{"compound": "hexagonal gadolinia", "space_group": "P-3m1", "system": "shear strain of +3.38% between the [1-100] and [0001] directions", "method": "r2SCAN", "lowest optical phonon frequency at Γ (imaginary shown as negative) [1/cm]": 103.4}
{"compound": "Ga5Ba4LiSe12", "space_group": "P-42_1c", "method": "HSE06+D3", "heat of formation [eV per atom]": -1.45}
{"compound": "NbNaS6", "space_group": "Cc", "system": "300 K", "method": "r2SCAN", "median group speed of heat-carrying modes in the direction of poorest heat conduction [km/s]": 1.5, "median relaxation time of heat-carrying phonons along the lowest-κ direction [ps]": 9.5}
{"compound": "Mg3BaGeN4", "space_group": "Cm", "method": "r2SCAN", "constant-volume specific heat (Cv, 298 K) [J/(g K)]": 0.505}
{"compound": "RuMgY3", "space_group": "Fmmm", "method": "r2SCAN", "electronic density of states at the Fermi level N(E_F) [per eV per atom]": 0.93}
{"compound": "ZnBa", "space_group": "Cmcm", "method": "LDA", "remark": "doubtful: it includes the strain energy of another functional's geometry", "heat of formation [eV per atom]": -0.11}
{"compound": "Ti2Se", "space_group": "P6_3/mmc", "system": "(0001) biaxial strain, ε_∥ = -3.6%, ε_⊥ = 0", "method": "PBEsol", "lowest optical phonon frequency at Γ (imaginary shown as negative) [1/cm]": 99.95}
{"compound": "Ni2BaP2", "space_group": "Fddd", "method": "r2SCAN", "V_zz(Ba) [×10²¹ V/m²]": -1.37, "Ba-site field-gradient asymmetry parameter": 0.61, "magnitude of C_Q(Ba) [MHz]": 7.80, "highest zero-field quadrupole resonance frequency of the Ba nuclei [MHz]": 4.13, "V_zz(Ni) [×10²¹ V/m²]": 0.65, "Ni-site field-gradient asymmetry parameter": 0.34}
{"compound": "Ag2Ca3Ba2", "space_group": "C2/m", "method": "r2SCAN", "ω_p [eV]": 2.26, "square root of the mean-square Fermi velocity [×10⁵ m/s]": 3.18, "ρ·λ [×10⁻¹⁶ Ω m²]": 33.1, "smallest intraband plasma frequency [eV]": 2.22, "maximum plasma frequency [eV]": 2.33, "ρ × λ (best axis) [×10⁻¹⁶ Ω m²]": 30.6}
{"compound": "CoFr2S2", "space_group": "Ibam", "method": "HSE06", "calculated band gap [eV]": 3.12}
{"compound": "WTi3O8", "space_group": "Pm", "method": "r²SCAN+U", "G [GPa]": 91, "Young's modulus of elasticity [GPa]": 237}
{"compound": "InPdScLi", "space_group": "F-43m", "method": "r2SCAN", "real part of the dielectric function at 633 nm": 3.4, "imaginary dielectric function ε_2(633 nm)": 20}
{"compound": "ordered Cs2Te1.5S1.5", "space_group": "P2_1", "system": "(1 0 -1) slab", "method": "r²SCAN+rVV10", "surface energy per unit area [J/m^2]": 0.25}
{"compound": "ordered Ga0.5Al0.5F2", "space_group": "C2/m", "method": "r²SCAN+rVV10 shifted to the HSE06 gap", "refractive index in the long-wavelength limit": 1.66, "optical dielectric constant": 2.76, "589 nm refractive index": 1.70, "long-wavelength birefringence": 0.070, "birefringence value (Δn) at λ = 589 nm": 0.089, "V_d": 24}
{"compound": "V8Zn2C3N3", "space_group": "P-3m1", "method": "r2SCAN", "occupation n_2p per N atom": 4.2, "occupied N 2p band center relative to the Fermi level [eV]": -6.14}
{"compound": "Co2Sm3Ge3", "space_group": "Cmcm", "system": "(0 1 0) slab, spin-restricted", "method": "PBEsol", "surface energy per unit area [J/m^2]": 0.89}
{"compound": "Sc3Cu2Au", "space_group": "P-3m1", "method": "r2SCAN", "scandium 3d density of states at the Fermi energy per eV per scandium atom": 0.74, "copper 3d density of states at the Fermi energy per eV per copper atom": 0.11, "gold 5d density of states at the Fermi energy per eV per gold atom": 0.084}
{"compound": "CuBS2", "space_group": "P2_1", "method": "r²SCAN + spin-orbit coupling", "remark": "The undoped crystal's own electrons and holes change the coefficient by 10 μV/K or more up to 10¹⁸ per cm³ at 900 K, and the second set's often at heavier doping and lower temperature too. Those values hang on the gap, and on giving electrons and holes the same relaxation time. r2SCAN usually makes a gap too narrow. HSE06 gives these bands a gap of 1.96 eV", "intrinsic thermopower at 600 K with a scattering rate proportional to the density of states [μV K⁻¹]": -726, "intrinsic thermopower at 900 K with a scattering rate proportional to the density of states [μV K⁻¹]": -542}
{"compound": "MoMn3Pd12", "space_group": "P4/mmm", "method": "r2SCAN", "worst-axis resistivity scaling figure of merit ρ_0 × λ [×10⁻¹⁶ Ω m²]": 27.8, "transport spin polarization P_t [%]": -15}
{"compound": "BeZnS2", "space_group": "Pmn2_1", "method": "r²SCAN with spin-orbit coupling", "Rashba contribution to the spin texture at the conduction band edge (r2SCAN) [%]": 0.00, "r2SCAN VBM valley splitting [meV]": 0.000}
{"compound": "IrInO4", "space_group": "P21/c", "method": "r2SCAN", "electronic density of states near the Fermi level (within about 0.4 eV) [states/eV per atom]": 0.498}
{"compound": "diindium pentatelluride(I)", "space_group": "Cc", "system": "positive charge carriers (holes)", "method": "r²SCAN + spin-orbit coupling", "remark": "The undoped crystal's own electrons and holes change the coefficient by 10 μV/K or more up to 10¹⁸ per cm³ at 900 K, and the second set's often at heavier doping and lower temperature too. Those values hang on the gap, and on giving electrons and holes the same relaxation time. r2SCAN usually makes a gap too narrow. HSE06 gives these bands a gap of 1.22 eV", "(S²σ/τ)_max at T = 300 K [×10¹⁰ W/(m K² s)]": 16, "(S²σ/τ)_max at T = 600 K [×10¹⁰ W/(m K² s)]": 27, "(S²σ/τ)_max at T = 900 K [×10¹⁰ W/(m K² s)]": 33}
{"compound": "cubic InP(110)/β-TeO3(11-20) interface", "method": "r²SCAN+rVV10", "work of separation W_sep [J/m^2]": 2.82, "d_min (film–substrate) [Å]": 1.56, "interface dipole [eV]": -1.98}
{"compound": "PuCe2Cs3Te6", "space_group": "C2/m", "method": "r²SCAN+rVV10", "magnitude of m_s(Ce) with SOC [μ_B]": 1.04, "magnitude of m_s(Pu) with SOC [μ_B]": 4.79, "total spin magnetic moment with spin-orbit coupling [μB per formula unit]": 6.85}
{"compound": "PtTe2", "space_group": "P-3m1", "system": "+1% uniaxial strain along [11-20]", "lab value": "PtTe2 (1T monolayer, P-3m1): band gap 0.51 eV (monolayer, film, scanning tunneling spectroscopy)", "method": "PBEsol+SOC", "calculated band gap [eV]": 0.00}
{"compound": "Bi2S3 (bismuth(III) sulfide)", "space_group": "P2_1/c", "lab value": "Bi2S3 (Pnma): volume 24.91 Å³/atom (diffraction)", "method": "r²SCAN+D3(BJ)", "average volume per atom [Å³/atom]": 25.4}
{"compound": "NiCo2S4 (nickel cobalt sulfide)", "space_group": "Fd-3m", "method": "r2SCAN", "√⟨u²⟩ per Cartesian component for Ni at 0 K [Å]": 0.040, "√⟨u²⟩ per Cartesian component for Co at 0 K [Å]": 0.039, "√⟨u²⟩ per Cartesian component for S at 0 K [Å]": 0.045}
{"compound": "NiNa2O3", "space_group": "Fddd", "method": "r²SCAN+U", "shortest Ni–O bond length [Å]": 1.91, "shortest Na–O bond length [Å]": 2.18}
{"compound": "PtYbGe2", "space_group": "Immm", "method": "r2SCAN", "average volume per atom [Å³/atom]": 19.3}
{"compound": "La2ScHfPt2", "space_group": "Ibam", "method": "r2SCAN", "Im ε_inter at ħω = 0.5 eV": 42, "Im ε_inter at ħω = 0.75 eV": 19, "Im ε_inter at ħω = 1 eV": 12, "Im ε_inter at ħω = 1.25 eV": 14, "Im ε_inter at ħω = 1.5 eV": 18, "Im ε_inter at ħω = 2 eV": 19}
{"compound": "V4CrFeO12", "space_group": "C2", "method": "r²SCAN+U shifted to the HSE06 gap", "calculated absorption edge offset above E_g [eV]": 0.05, "direct absorption edge (α = 10 μm⁻¹) [eV]": 2.73, "589 nm absorption coefficient due to k-conserving transitions [per μm]": 0.00, "limiting efficiency of a 0.5-micrometre-thick solar cell based on the direct absorption spectrum [%]": 13.2}
{"compound": "rock-salt CaO", "space_group": "Fm-3m", "system": "-0.8% biaxial strain in the (111) plane", "lab value": "unstrained CaO (Fm-3m): volume 13.92 Å³/atom (298 K, diffraction)", "method": "N12", "average volume per atom [Å³/atom]": 13.3}